Sn4AgCs3 in Pmmn, orthorhombic / r2SCAN meta-GGA / calculated band gap: 0.90 eV
clausthalite (lead monoselenide), +0.75% biaxial strain in the (001) plane / WC / energy relative to the unstrained cell: 1.299 meV/atom / mean in-plane stress, positive in tension: 1.069 GPa
ZnSr2P2 in I4/mmm, tetragonal / rev-vdW-DF2 / lowest optical phonon at the zone centre (negative if imaginary): 47.55 cm⁻¹
merenskyite (palladium ditelluride), +1.2% biaxial strain in the (0001) plane / PET-MAD-S 1.6 (machine-learned potential) / lowest optical phonon at the zone centre (negative if imaginary): 74.34 cm⁻¹
4H-zinc monosulfide in P63mc, hexagonal, started as P63mc / Stillinger-Weber (force field) / volume: 19.7 Å³ per atom [experiment: volume = 19.81 Å³/atom (4-layer polytype, diffraction)]
CrKCl3 in Pbam, orthorhombic / r2SCAN+U / density: 2.66 g/cm³
CdLi2SiS4 in Pmn21, orthorhombic / r2SCAN meta-GGA / volume: 20.7 Å³ per atom
chalcopyrite zinc silicon nitride, temperature: 300, carriers: electrons, doping: 19 / r2SCAN meta-GGA / mobility of electrons at 300 K by AMSET along the second-best axis: 427 cm²/(V s) / conductivity with 10¹⁹ electrons per cm³ at 300 K by AMSET: 250 S/cm / electrons' deformation potential: 4.1 eV / electronic permittivity, as AMSET was given it: 4.8
Rb3AuPb2Sn2 in Pmmn / r2SCAN+rVV10 / shear modulus: 8 GPa / Young's modulus: 20.8 GPa
Zn3STe2 in I-4m2, tetragonal / GGA-PBEsol / lowest optical phonon at the zone centre (negative if imaginary): 51.66 cm⁻¹
Sr3As11P3 in P21, monoclinic / r2SCAN+rVV10 / volume: 25.3 Å³ per atom
Co3Tc3MgP4 in P-6m2, hexagonal / GGA-PBEsol / density: 7.49 g/cm³ / states at Fermi level: 0.52 per eV per atom
Fe3Ti3BP2 in P-62m, hexagonal / r2SCAN meta-GGA / largest atomic moment: 1.88 μB / magnetisation: 0.15 T / size of the spin polarisation at Fermi level: 20 % / lead of parallel spins over the best other order: -92 meV per magnetic atom
YKS2 in R-3m, rhombohedral, on the lattice of KBiS2 / GGA-PBEsol / calculated smallest direct gap: 2.971 eV
InCu3Pd2Mg4 in P4/mmm, tetragonal / a learned potential, at 300 K with vibrations, on a structure that the potential relaxed and DFT didn't / volume at 300 K with vibrations by a learned potential: 15.94 Å³ per atom
θ-Al2O3 in C2/m, (001) surface, 22.0 Å film / DFT-LDA / surface ionization energy: 6.87 eV
NiBeF6 in Pbca, orthorhombic / r2SCAN+rVV10 / volume: 12.0 Å³ per atom
indium metal (In) in R-3m, rhombohedral / GGA-PBEsol (remark: without LO-TO splitting) / highest zone-center phonon frequency: 184 cm⁻¹
ilmenite-type zinc metatitanate / r2SCAN+rVV10 / density: 5.24 g/cm³ / energy above competing phases: -4 meV/atom / cohesive energy: 5.74 eV/atom [experiment: density = 5.12 g/cm³ (298 K)]
magnesium germanium nitride (MgGeN2) in P3m1, trigonal, -3% biaxial strain in the (0001) plane / HSE06 hybrid DFT / calculated smallest direct gap: 1.763 eV [experiment: MgGeN2 (Pna21): band gap = 4.28 eV (film, optical transmittance)]
OsSbP in P21/c, monoclinic / r2SCAN+rVV10 / volume: 17.9 Å³ per atom
CaYbO2 in R-3m / PBE0 / net magnetic moment: 0.00 μB per atom
Ga7Sb5Se2I2 in Imm2, orthorhombic / r2SCAN+rVV10 / volume: 30.0 Å³ per atom
Ca3PCl3 perovskite / GGA-PBEsol / shear modulus (Hill average): 28.81 GPa / Young's modulus (Hill average): 70.84 GPa / elastic constant C11: 103.9 GPa / elastic constant C12: 13.52 GPa / elastic constant C44: 21.14 GPa
WC-type tantalum(III) nitride, +3% uniaxial strain along [0001] / GGA-PBE / volume: 11.2 Å³ per atom [experiment: unstrained TaN (P-6m2): volume = 10.78 Å³/atom (diffraction)]
α-quartz BeF2 in P3121 / r2SCAN+rVV10 / lowest optical vibration at Γ: 102 cm⁻¹ / highest vibration at Γ, with the longitudinal shift: 1005 cm⁻¹
Hf2KO3N in Cmcm, orthorhombic / GGA-PBE / density: 7.98 g/cm³ / energy above competing phases: 18 meV/atom / cohesive energy: 6.63 eV/atom
CuMn3Li2As3 in Pmmn, orthorhombic / r2SCAN meta-GGA / volume: 17.4 Å³ per atom
Cr2FeTe4 in C2/m, monoclinic / GGA-PBE / formation energy: -0.11 eV per atom
Sc2Si in P63/mmc / vdW-DF-cx / volume: 18.7 Å³ per atom
CuRbF4 in I4/mcm, tetragonal, double counting: following, kelvin: 600 / PBEsol+DMFT at 600 K with no U on the anions, paramagnetic / paramagnet's gap by DMFT: 0.0 eV / mass enhancement by DMFT: 1.5 / electronic heat capacity coefficient γ by DMFT, per formula unit: 6.3 mJ/(mol K²) / paramagnet's largest lasting local moment along one axis by DMFT: 0.3 μB / largest instantaneous local moment along one axis by DMFT: 0.99 μB
HfTa3C4 in I4/mmm, tetragonal, on the lattice of Ta3NbC4 / GGA-PBEsol / mean distance to the nearest neighbour: 2.217 Å / mean distance from the Hf site to its 6 nearest neighbours: 2.225 Å